Simulation summary

With hybrid DFT (HSE06), we obtain for scheelite-type barium tungsten oxide a theoretical minimum direct band gap of 6.379 eV and a directionally averaged hole effective mass (harmonic mean) of 3.110 m₀.
As measured, Ba3V2O8 (R-3m) has an optical gap of 3.57 eV (powder, diffuse reflectance edge). Calculations on Ba3V2O8 (R-3m) with vdW-DF yield a theoretical minimum direct band gap of 3.996 eV.